According to r2SCAN+rVV10, olivine-type lithium tetraiodozincate has an average on-site force constant of Li of 16 N/m, an average on-site force constant of Zn of 88 N/m and an average on-site force constant of I of 54 N/m. At the r2SCAN+rVV10 level, BiInTeS2 (space group P21/m) shows a calculated smallest direct band-gap energy E_g,dir of 1.53 eV and a calculated E_g^SOC of 1.15 eV. According to rVV10, an isolated sheet of orthorhombic tantalum(IV) selenide (TaSe2) (space group Cmce) (layer number N = 1) has an energy of cleavage of 0.45 J m⁻². At the DFT-r2SCAN level, DyBi2O4Cl (space group P4/mmm) (at 300 K) shows a κ_ph ∥ a of 9.5 W m⁻¹ K⁻¹, a κ_ph ∥ b of 9.5 W m⁻¹ K⁻¹ and a lattice thermal conductivity along [001] of 1.2 W m⁻¹ K⁻¹. At the r2SCAN + SOC level, monoclinic Hg1 Te3 Zn2 (space group Cc) (remark: The undoped crystal's own electrons and holes change the coefficient by 10 μV/K or more up to 10¹⁸ per cm³ at 900 K, and the second set's often at heavier doping and lower temperature too. Those values hang on the gap, and on giving electrons and holes the same relaxation time. r2SCAN usually makes a gap too narrow. HSE06 gives these bands a gap of 1.14 eV) shows a σ/τ (undoped, best-conducting axis, 600 K) of 0.0024 ×10¹⁸ per Ω m s, a σ/τ (undoped, best-conducting axis, 900 K) of 0.046 ×10¹⁸ per Ω m s, a second-highest principal conductivity over scattering time at 600 K without doping of 0.0023 ×10¹⁸ per Ω m s, a second-highest principal conductivity over scattering time at 900 K without doping of 0.044 ×10¹⁸ per Ω m s, an undoped electrical conductivity over relaxation time along the third principal axis at 600 K of 0.0022 ×10¹⁸ per Ω m s and an undoped electrical conductivity over relaxation time along the third principal axis at 900 K of 0.042 ×10¹⁸ per Ω m s. According to HSE06 + SOC, electrons in the conduction band of orthorhombic As2 Rb2 Sn1 (space group Ibam) has a S (900 K, doping 1e+18 cm⁻³) of -638 uV/K, a S (900 K, doping 1e+19 cm⁻³) of -445 uV/K, a S (900 K, doping 1e+20 cm⁻³) of -280 uV/K and a S (900 K, doping 1e+21 cm⁻³) of -147 uV/K. At the r2SCAN+U level, monoclinic double perovskite Lu2NiMnO6 shows a modulus of the nickel nuclear quadrupole coupling e²Qq/h of 4.42 MHz, a highest ν_NQR(Ni) of 2.47 MHz, a zz component of the Mn electric-field-gradient tensor in its principal axis system of 1.32 ×10²¹ V/m², a η_Q(Mn) of 0.37, a modulus of the manganese nuclear quadrupole coupling e²Qq/h of 10.5 MHz and a highest ν_NQR(Mn) of 3.07 MHz. At the DFT-r2SCAN level, orthorhombic Ga8 La3 Mg3 (space group Immm) shows a resistivity–mean free path product along the worst axis of 35.8 ×10⁻¹⁶ Ω m². According to DFT-r2SCAN, a neutral Ge vacancy in LaAlGe (space group I41md) (Ge-rich) (remark: ends as Al on Ge's site beside a vacancy of Al) has a formation energy of 1.79 eV. According to DFT-r2SCAN, Cr5RhIr6 (space group Immm) has a Cr–Ir nearest-neighbor distance of 2.64 angstrom and a Rh–Ir nearest-neighbor distance of 2.68 angstrom. According to DFT-r2SCAN, monoclinic Be1 F4 In1 Rb1 (space group P2_1/m) has a density-of-states mass of conduction electrons of 2.3 m_0, an effective DOS N_c (T = 300 K) of 8.6e+19 per cm³, an energy distance from the lowest conduction band to the next of 0.63 eV, an effective mass (holes) of 1.3 m_0, a hole DOS mass m_dh of 3.0 m_0 and a VB effective density of states at 300 K of 1.3e+20 per cm³. According to DFT-r2SCAN, amorphous Al2O3 with a largely disordered MgRu metal gate, with 4.5 interfacial O atoms per nm² (remark: a learned potential made the glass) has a work function of the separated electrode of 3.786 eV. At the HSE06 + SOC level, valence-band holes in rhombohedral Al1 In1 Sb2 (space group R3m) shows a S (300 K, doping 1e+18 cm⁻³) of 315 uV/K, a S (300 K, doping 1e+19 cm⁻³) of 154 uV/K and a S (300 K, doping 1e+20 cm⁻³) of 77 uV/K. According to DFT-r2SCAN, cubic C1 Pb1 Sc3 (space group Pm-3m) has a dω/dP of the highest-frequency phonon of 8.3 cm-1/GPa, a γ_i of the highest-frequency mode of 1.76, a minimum phonon Gruneisen parameter with a low-frequency cutoff of 50 cm-1 of 1.08 and an elastic bulk modulus of 104 GPa. At the DFT-r2SCAN level, tetragonal In2 Ru1 (space group P4/mmm) shows a mean atoms-in-molecules (AIM) basin volume for Ru of 20.2 Å^3 and a mean atoms-in-molecules (AIM) basin volume for In of 21.5 Å^3. According to DFT-r2SCAN, monoclinic Bi1 Sn2 Ti8 (space group C2/m) has an elastic modulus c11 of 164 GPa, an elastic modulus c12 of 66.8 GPa, an elastic modulus c13 of 50.0 GPa, an elastic modulus c22 of 175 GPa, an elastic modulus c23 of 75.8 GPa and an elastic modulus c33 of 215 GPa. At the DFT-r2SCAN level, monoclinic Cd2 K3 Pb2 Rb1 (space group Pm) shows an effective mass of electrons of 0.50 m_0. At the DFT-r2SCAN level, CuZn (space group Pnma) shows a zz component of the Cu electric-field-gradient tensor in its principal axis system of -0.93 ×10²¹ V/m², a η_Q(Cu) of 0.67, a modulus of the copper nuclear quadrupole coupling e²Qq/h of 4.97 MHz, a highest ν_NQR(Cu) of 2.66 MHz, a zz component of the Zn electric-field-gradient tensor in its principal axis system of 0.67 ×10²¹ V/m² and a η_Q(Zn) of 0.22. At the the study of a defect (r2SCAN+rVV10, against HSE06's band edges) level, C in an interstitial position in tetragonal Ag1 Al1 Cd2 Te4 (space group I-42m) shows a ΔH_f of the defect at E_F = E_VBM + E_g/2 in its most favorable growth limit of 4.61 eV and an interstitial formation energy at mid-gap (elemental reference) of 4.61 eV. According to r2SCAN+U+rVV10, KLi2MnBr6 (space group P-1) has an E_hull of 61 meV/atom and a theoretical density of 3.37 g/cm3. At the DFT-r2SCAN level, Hf4FeSi (space group P4/mcc) shows a net spin moment of 0.14 Bohr magnetons per atom. At the r2SCAN+rVV10 level, CrHfO5 (space group R-3m) shows a net spin moment of 0.00 Bohr magnetons per atom. According to r2SCAN and r2SCAN+rVV10, o-silicon diphosphide (space group Pnma) has a total (electronic + ionic) dielectric constant of 9.2. Measurements on SiP2 (orthorhombic layered, Pnma) find a static permittivity of 8.1 (film, along c, Hall carrier density versus top gate voltage). At the DFT-r2SCAN level, hexagonal Al3 Cu2 Ir1 Y3 (space group P-62m) shows a mean atoms-in-molecules (AIM) basin volume for Y of 15.9 Å^3, a mean atoms-in-molecules (AIM) basin volume for Ir of 36.8 Å^3, a mean atoms-in-molecules (AIM) basin volume for Cu of 24.6 Å^3 and a mean atoms-in-molecules (AIM) basin volume for Al of 13.3 Å^3.